Compound, Space group, System, experiment, Method, Result
Cu2O, Pn-3m, at 4 GPa, "Cu2O (Pn-3m) at ambient pressure: density = 6 g/cm³ (293 to 298 K); Cu2O (cubic, Pn-3m) at ambient pressure: a = 4.26 Å", DFT-r2SCAN, lattice parameter a 4.216 angstrom; ρ_calc 6.340 g/cm^3; avg. NN distance rNN 1.826 angstrom; shortest bond length from O to its first coordination sphere 1.826 angstrom; longest O–X distance (X = first-shell neighbor) 1.826 angstrom; relative change in volume ΔV/V0 -2.830 %
LaAuGe, P63mc, -, "a = 4.462, c = 8.161 Å (diffraction)", DFT-r2SCAN, lattice parameter a 4.490 angstrom; unit-cell parameter c 8.216 angstrom; ρ_calc 9.457 g/cm^3; avg. NN distance rNN 2.804 angstrom; shortest bond length from Au to its first coordination sphere 2.607 angstrom; longest Au–X distance (X = first-shell neighbor) 2.607 angstrom
O3-LiCoO2, -, -1.5% biaxial strain in the (0001) plane, "unstrained LiCoO2 (hexagonal layered, R-3m): a = 2.805, c = 14.06 Å; unstrained LiCoO2 (layered rhombohedral, R-3m): density = 5.05 g/cm³", DFT-PBEsol, lattice parameter a 2.773 angstrom; unit-cell parameter c 13.94 angstrom; ρ_calc 5.253 g/cm^3; avg. NN distance rNN 1.939 angstrom; shortest bond length from Co to its first coordination sphere 1.897 angstrom; longest Co–X distance (X = first-shell neighbor) 1.897 angstrom
rock-salt LiI, -, -, "a = 6.01 Å (rock salt), density = 4.061 g/cm³ (single crystal, 298 K)", DFT-r2SCAN, lattice parameter a 5.995 angstrom; ρ_calc 4.126 g/cm^3; avg. NN distance rNN 2.998 angstrom; shortest bond length from Li to its first coordination sphere 2.998 angstrom; longest Li–X distance (X = first-shell neighbor) 2.998 angstrom
Ta2NbMoSe8, Imm2, -, -, PBE+D3(BJ), lattice parameter a 3.390 angstrom; b-axis lattice constant 25.20 angstrom; unit-cell parameter c 5.873 angstrom; ρ_calc 7.827 g/cm^3; avg. NN distance rNN 2.571 angstrom; shortest bond length from Mo to its first coordination sphere 2.548 angstrom
C15 TaV2, Fd-3m, -, a = 7.16 Å (diffraction), DFT-PBEsol, lattice parameter a 7.051 angstrom; ρ_calc 10.72 g/cm^3; avg. NN distance rNN 2.636 angstrom; shortest bond length from V to its first coordination sphere 2.493 angstrom; longest V–X distance (X = first-shell neighbor) 2.493 angstrom
rutile GeO2, -, -1.5% biaxial strain in the (001) plane, "unstrained GeO2 (rutile structure, P42/mnm): density = 6.279 g/cm³ (298 K); unstrained GeO2 (rutile, P42/mnm): a = 4.39, c = 2.86 Å", DFT-PBEsol, lattice parameter a 4.355 angstrom; unit-cell parameter c 2.912 angstrom; ρ_calc 6.291 g/cm^3; avg. NN distance rNN 1.881 angstrom; shortest bond length from Ge to its first coordination sphere 1.881 angstrom; longest Ge–X distance (X = first-shell neighbor) 1.886 angstrom
wurtzite InN, P6_3mc, +1.5% biaxial strain in the (0001) plane, "unstrained InN (P63mc): a = 3.53, c = 5.69 Å; unstrained InN (wurtzite, P63mc): density = 6.78 g/cm³", DFT-PBEsol, lattice parameter a 3.584 angstrom; unit-cell parameter c 5.634 angstrom; ρ_calc 6.827 g/cm^3; avg. NN distance rNN 2.168 angstrom; shortest bond length from In to its first coordination sphere 2.168 angstrom; longest In–X distance (X = first-shell neighbor) 2.169 angstrom